Crystal, Symmetry, Case, Theory, Theoretical band gap [eV], expt.
PdAuCu, "I4mm, No. 107", -, r²SCAN, 0.00, -
Cs2TiP2, "Ibam, No. 72", -, HSE06, 0.99, -
La2SnSe, "Cmcm, No. 63", -, HSE06, 0.00, -
Y2AuMg, "Fm-3m, No. 225", -2% (111) biaxial strain, HSE06, 0.00, -
Hf5VSb2, "I4/mcm, No. 140", -, r²SCAN, 0.00, -
YCo3, Cmcm, -, HSE06, 0.00, -
Tl3In(AsO4)2, "C2/m, No. 12", -, HSE06, 3.69, -
Hf4Zn2Ga5, P2/m, -, r2SCAN+SOC, 0.00, -
LiCd2AlO4, I-42m, -, GGA-PBEsol, 1.40, -
BiFeO3, P21, -, HSE06, 3.63, -
Li2AgCrCl6, R3, -, HSE06, 3.14, -
ordered Mg0.2Cd0.8O, "I4/m, No. 87", -, HSE06, 1.34, -
Ca2Pd5Bi3, Cmc21, -, r²SCAN, 0.00, -
Ta4MoOSe9, "R3m, No. 160", -, HSE06, 0.00, -
RbCuZrSe3, "Cmcm, No. 63", -, B3LYP, 1.52, band gap = 0.95 eV (diffuse reflectance)